DFT results

formula, symmetry, case, method, remark, result, measured
β-Ga2O3, -, "O vacancy hopping, q = +2", r2SCAN, not checked against measurements, "migration barrier (one hop, over the second shortest distance, 2.65 Å) 1.78 eV", -
BaSrPd2P2, P-3m1, -, r2SCAN, -, permittivity at 633 nm (ε1) -0.01; permittivity at 633 nm (ε2) 5.7, -
As3Sc2Y, P-3m1, -, r2SCAN, -, interband ε2 (3 eV) 11; interband ε2 (5 eV) 8.4, -
AgGaO2, Pna2_1, -, r2SCAN+rVV10, -, computed least direct gap 0.80 eV, "band gap = 2.18 eV (β, cristobalite structure)"
Fd-3m ScNi2(100) on P-3m1 La2O3(0001), -, -, r2SCAN+rVV10, this method failed a lab check: work of separation, work of separation 1.60 J/m², -
A15 SnV3, -, uniaxial strain ε = -1.2% along [111], r2SCAN, -, volume 15.0 Å³/atom, unstrained SnV3 (Pm-3n): volume = 14.99 Å³/atom (diffraction)
NiZn13(110) slab, C2/m, slab thickness = 12.0 Å, r2SCAN, -, surface energy 1.00 J/m2, -
Ga2N4Sr3, C2/c, at a temperature of 300 K, r2SCAN, -, median free path (heat carriers) 42 nm; median speed (heat carriers) 3.0 km/s; median lifetime (heat carriers) 14 ps, -
KTbS2(10-14) grown on trigonal SiO2(10-10), -, -, r2SCAN+rVV10 with HSE06 band edges, 4f levels left out, valence offset (film less substrate) 2.50 eV; conduction offset (film less substrate) -2.23 eV, -
CuNi3Pt12, P4/mmm, "Ag(Pt) (site 3 of 5), 8.33% Ag doping", AM05, -, density of states within about 0.4 eV of the Fermi level 1.304 states/eV per atom; spin polarisation near the Fermi level -22.50 %; largest spin moment on one atom 0.663 μB, -
C2Hf7N2Zr, Pmm2, -, BEEF-vdW, -, volume 16.1 Å³/atom, -
CrN4RuV2, P3m1, uniaxial strain ε = -1.2% along [1-100], PET-OMAD-S (machine-learned potential), -, volume 8.5 Å³/atom, -
AlSb, P4_2/mnm, -, RPA@r2SCAN, -, energy of formation -0.24 eV/atom, AlSb (F-43m): formation enthalpy = -12.034 kcal/mol (298 K)
BiO6V2, P-1, -, r2SCAN+U, -, bulk over shear modulus 2.00; longitudinal sound speed 5.88 km/s; transverse sound speed 3.22 km/s; mean sound speed 3.60 km/s; Debye temperature 462 K; minimum lattice thermal conductivity 1.3 W/(m K), -
CaGe4Ir4Sr, Cmmm, -, PET-OMAD-S (machine-learned potential), -, transverse speed of sound in a polycrystal 2.464 km/s; elastic Debye temperature 310.7 K, -
Ag3Ca4Ga, Pmm2, -, r2SCAN, -, elastic constant (C44) 20.4 GPa; elastic constant (C55) 15.2 GPa; elastic constant (C66) 26.2 GPa, -
Cr2GeO6Zn, R3, -, r2SCAN+U, -, energy above hull 66 meV/atom; density 5.72 g/cm³, -
SrF2(110) deposited on SrBi2Ta2O9(110), -, -, r2SCAN+rVV10, -, work of separation 1.22 J/m²; shortest distance across 2.03 Å; interface dipole -1.68 eV, -
ClFr2I5Mn, I4mm, -, HSE06, -, volume 43.4 Å³/atom, -
CaGeHfO5, C2/c, hole-type charge carriers, HSE06+SOC, -, highest power factor over relaxation time (300 K) 27 ×10¹⁰ W/(m K² s); highest power factor over relaxation time (600 K) 40 ×10¹⁰ W/(m K² s); highest power factor over relaxation time (900 K) 43 ×10¹⁰ W/(m K² s), -
In8La2Zn, P4/mmm, -, r2SCAN, -, elastic constant (C11) 80.4 GPa; elastic constant (C12) 34.7 GPa; elastic constant (C13) 42.4 GPa; elastic constant (C33) 84.0 GPa; elastic constant (C44) 21.4 GPa; elastic constant (C66) 27.5 GPa, -
BiNi8Sc3, P3m1, -, r2SCAN, -, mean Bader charge (Sc) 1.53 e; mean Bader charge (Ni) -0.56 e; mean Bader charge (Bi) -0.15 e, -
Ge2HfN5Y, Cmme, -, r2SCAN, -, computed least direct gap 1.25 eV, -
Pmc21 InGaN2(010) [wurtzite (10-10)] on P63mc ZnO(10-10), -, -, r2SCAN+rVV10 with HSE06 band edges, -, valence offset (film less substrate) 1.02 eV; conduction offset (film less substrate) 0.09 eV, -
LaY2GaC, P4/mmm, -, r2SCAN, -, plasma frequency 1.08 eV; rms Fermi velocity 2.17 ×10⁵ m/s; resistivity times mean free path 100 ×10⁻¹⁶ Ω m²; lowest plasma frequency 0.99 eV; highest plasma frequency 1.24 eV; resistivity times mean free path along best axis 78.4 ×10⁻¹⁶ Ω m², -
Y4MgZnAl2, R-3m, -, r2SCAN, -, resistivity times mean free path along worst axis 24.9 ×10⁻¹⁶ Ω m², -
Ca3Ni4Si4(211) slab, I-43m, "outermost layer Si, subsurface 2 Si", r2SCAN, -, work function 3.69 eV, -
Cu4P10Sn, R3m, Vac(Sn), HSE06, further charges may be stable, transition level above valence band (0/-1) 0.02 eV; transition level below conduction band (0/-1) 1.02 eV; transition level above valence band (-1/-2) 0.09 eV; transition level below conduction band (-1/-2) 0.95 eV, -
Pd13Au3, Amm2, -, r2SCAN, -, mean Bader basin volume (Pd) 15.1 Å³; mean Bader basin volume (Au) 17.0 Å³, -
Ag2CdSe4Si, I-42m, -, HSE06, -, computed band gap 1.40 eV, -
InRhTiZn, F-43m, -, r2SCAN, -, shear modulus 19.5 GPa; Young's modulus 56.1 GPa; Poisson ratio 0.44; density 8.69 g/cm³; hydrostatic bulk modulus 150 GPa; universal anisotropy index 41, -
alpha-Ge3N4, -, "Al(Ge), Wyckoff position 6c at (0.09, 0.83, 0.3)", DD-RSH-CAM, -, transition level above valence band (+1/0) 0.08 eV; transition level below conduction band (+1/0) 4.45 eV; transition level above valence band (0/-1) 1.35 eV; transition level below conduction band (0/-1) 3.17 eV, -